Calculated properties

Calculations on PuO2Cl2 [Pnma] with r²SCAN yield a nearest neighbours (Pu–O) of 1.71 Å and a nearest neighbours (Pu–Cl) of 2.73 Å.
With SevenNet-0 (machine-learned potential), we obtain for Al1 In1 N1 Sb1 [#156] (remark: without LO-TO splitting) a highest zone-center phonon frequency of 529 cm⁻¹.
With r²SCAN+rVV10, we obtain for As2 Ba2 Ni1 [#12] an interband ε2 (0.5 eV) of 17, an interband ε2 (0.75 eV) of 6.4, an interband ε2 (1 eV) of 4.8, an interband ε2 (1.25 eV) of 12, an interband ε2 (1.5 eV) of 14 and an interband ε2 (2 eV) of 11.
Calculations on B1 Pd2 [#12] with SevenNet-0 (machine-learned potential) (remark: doubtful: it relaxed to a cell whose proportions differ from the given one's by over 8%) yield a volume of 12.4 Å³ per atom. In the lab, B1 Pd2 (Pnnm) shows a volume of 12.47 Å³/atom (diffraction).